First-principles data

compound  space group  system  method  remark  result  experiment
Au1 Ga3 O6  Pmna  -  r²SCAN  -  volume 11.8 Å³ per atom  -
Ca1 Mn7 O12  Im-3  -  r2SCAN+U  -  log moment slope with log volume 0.34; hydrostatic bulk modulus 199 GPa  Ca1 Mn7 O12 (rhombohedral quadruple perovskite, R-3): bulk modulus = 190 GPa (single crystal, 300 K, high-pressure single-crystal XRD)
Cl10 Nb2 O1 Te4  P-1  -  r2SCAN+rVV10  -  calculated band gap 1.09 eV  -
Ba3 Ca1 O4  Amm2  hole carriers  HSE06+SOC  -  Seebeck coefficient at 600 K (doping 1e+18 per cm³) 745 μV/K; Seebeck coefficient at 600 K (doping 1e+19 per cm³) 547 μV/K; Seebeck coefficient at 600 K (doping 1e+20 per cm³) 352 μV/K; Seebeck coefficient at 600 K (doping 1e+21 per cm³) 172 μV/K  -
As3 Cs1 Mg2 Pb2  Pmmm  -  PET-MAD-S 1.6 (machine-learned potential)  -  volume 31.8 Å³ per atom  -
Nb2Te3  C2/m  -  r²SCAN  the magnetic order is undecided  size of the spin polarisation at Fermi level 1 %  -
C30H24CuN6O10S2  P-1  -  r2SCAN+rVV10 shifted to the HSE06 gap  -  calculated onset above band gap 1.75 eV; onset of direct absorption at 10 per μm 4.11 eV; direct absorption at 589 nm 0.00 per μm; efficiency of an ideal solar cell 0.5 μm thick by direct absorption 5.0 %  -
Ca8 Ga2 In1  C2/m  -  r²SCAN  -  nearest neighbours (Ca–Ga) 3.05 Å; nearest neighbours (Ca–In) 3.28 Å  -